| crystal | symmetry | system | method | remark | result | lab value |
|---|---|---|---|---|---|---|
| Rh2AuZn3 | Cmmm | - | r2SCAN meta-GGA | - | imaginary part of the interband dielectric function at 3 eV 11; imaginary part of the interband dielectric function at 5 eV 7.4 | - |
| GeAsSe | Pnna | - | r2SCAN with spin–orbit coupling | - | Seebeck coefficient along a at zero doping and T = 900 K -848 μV K⁻¹; Seebeck coefficient along b at zero doping and T = 900 K -646 μV K⁻¹; c-axis Seebeck coefficient α_c (undoped, T = 900 K) -486 μV K⁻¹ | - |
| Hf2ZrN4 | Cmcm | electrons | r2SCAN with spin–orbit coupling | The undoped crystal's own electrons and holes change the coefficient by 10 μV/K or more up to 10¹⁸ per cm³ at 300 K, up to 10¹⁹ at 600 K and up to 10²⁰ at 900 K, and the second set's often at heavier doping and lower temperature too. Those values hang on the gap, and on giving electrons and holes the same relaxation time. r2SCAN usually makes a gap too narrow. HSE06 gives these bands a gap of 0.72 eV | peak τ-scaled power factor σS²/τ at 300 K 5.0 ×10¹⁰ W/(m K² s); peak τ-scaled power factor σS²/τ at 600 K 12 ×10¹⁰ W/(m K² s); peak τ-scaled power factor σS²/τ at 900 K 20 ×10¹⁰ W/(m K² s) | - |
| Na3Cu(CO3)(PO4) | P2_1/m | - | HSE06 hybrid DFT | - | largest unsigned sphere-projected magnetic moment among copper sites 0.77 μ_B | - |
| LT-lithium cobalt oxide | - | temperature: 300 | r2SCAN meta-GGA | - | c-axis lattice thermal conductivity at 300 K from the Boltzmann transport equation with r2SCAN 17.36 W/(m·K) | LiCoO2 (R-3m): thermal conductivity = 4 W/(m K) (polycrystal, 280 K, steady-state) |
| MgZrCu2 | P6_3/mmc | - | r2SCAN meta-GGA | - | number of electrons in occupied 4d states per Zr atom 3.5; Zr 4d-band center vs. E_F (occupied states) -1.89 eV; number of electrons in occupied 3d states per Cu atom 9.7; Cu 3d-band center vs. E_F (occupied states) -3.31 eV | - |
| C10H9BrO3 | P2_1 | - | r2SCAN+rVV10 | - | energy separation between the two highest valence bands 0.00 eV | - |
| In5AsSb4 | R3m | - | r2SCAN+rVV10 | doubtful: it includes the strain energy of another functional's geometry | formation energy -0.2 eV per atom | - |
| MnAuZn2 | Fm-3m | - | r2SCAN meta-GGA | - | number of electrons in occupied 3d states per Mn atom 5.7; Mn 3d-band center vs. E_F (occupied states) -3.56 eV; number of electrons in occupied 5d states per Au atom 9.7; Au 5d-band center vs. E_F (occupied states) -5.53 eV; number of electrons in occupied 3d states per Zn atom 10; Zn 3d-band center vs. E_F (occupied states) -7.97 eV | - |
| Ca5As3F | I4/mcm | holes | r2SCAN with spin–orbit coupling | - | peak τ-scaled power factor σS²/τ at 300 K under the constraint abs(S) ≥ 100 μV K⁻¹ 4.2 ×10¹⁰ W/(m K² s) | - |
| chromium phosphate | Pnma | - | r2SCAN+U | - | EFG tensor eigenvalue V_zz for Cr -7.45 ×10²¹ V/m²; asymmetry parameter of the electric field gradient at Cr 0.74; magnitude of the Cr quadrupole coupling constant 27.0 MHz; highest Cr NQR frequency 14.7 MHz; EFG tensor eigenvalue V_zz for P -1.88 ×10²¹ V/m²; asymmetry parameter of the electric field gradient at P 0.68 | - |
| calcium tetrafluoroborate | C2/m | - | r2SCAN meta-GGA | - | calculated dE_g^dir/d ln V -0.08 eV | - |
| GeSi5 | P2/c | - | HSE06 hybrid DFT | - | calculated minimum direct band gap 1.090 eV | - |
| Ca4PtIn | C2/c | - | r2SCAN meta-GGA | - | N(E_F) including spin-orbit coupling 0.55 per eV per atom | - |
| SrYCuSe3 | Pnma | - | r2SCAN meta-GGA | - | avg. Bader charge (Sr) 1.54 e; avg. Bader charge (Y) 1.95 e; avg. Bader charge (Cu) 0.28 e; avg. Bader charge (Se) -1.26 e | - |
| barium aluminum niobate | Fm-3m | N at the O position (N(O)), in the growth that favours it most | r2SCAN with HSE06 band edges | - | defect formation energy of the +1 charge state for E_F at the valence band edge 0.83 eV; defect formation energy of the 0 charge state for E_F at the valence band edge 2.30 eV; defect formation energy of the -1 charge state for E_F at the valence band edge 4.00 eV | - |
| Mn2VO5 | C2/c | - | r2SCAN+U | - | constant-volume specific heat capacity at 298 K 0.629 J/g·K | - |
| PdSnF6 | R-3 | +0.75% biaxial strain in the (0001) plane | PBEsol+DMFT | - | largest long-lived d-shell local moment in the paramagnetic state 1.848 μ_B; instantaneous d-shell moment (maximum over sites) 1.886 μ_B | - |
| β-mercury sulfide | - | +0.5% uniaxial strain along [001] | PBEsol+D3 | doubtful: the differences between the cells may be largely numerical noise or rounding | lowest zone-center optical phonon frequency (negative if imaginary) 214.6 cm^-1 | - |
| SrAg | Pnma | - | r2SCAN meta-GGA | - | imaginary part of the interband dielectric function at 3 eV 3.5; imaginary part of the interband dielectric function at 5 eV 2.5 | - |
| ZnBeSeS | R3m | - | r2SCAN+rVV10 | - | K_0 81 GPa | - |
| Co2PdZn2 | P4/mmm | - | r2SCAN meta-GGA | - | crystal density 9.35 g cm⁻³; cohesive energy E_c 3.52 eV per atom; total DOS at the Fermi energy 0.51 per eV per atom | - |
| TaS2(0001) grown on β-W(111) | - | - | r2SCAN+rVV10 | - | work of interfacial separation 2.76 J m⁻²; minimum interfacial distance 2.33 angstrom; contact potential difference 1.82 eV | - |
| BaCaMnF7 | P21/c | - | r2SCAN+U | - | number of electrons in occupied 5p states per Ba atom 6.0; centre of gravity of the occupied Ba 5p states with respect to the top of the valence band -10.02 eV; number of electrons in occupied 3d states per Mn atom 4.8; centre of gravity of the occupied Mn 3d states with respect to the top of the valence band -3.60 eV; number of electrons in occupied 2p states per F atom 5.7; centre of gravity of the occupied F 2p states with respect to the top of the valence band -3.22 eV | - |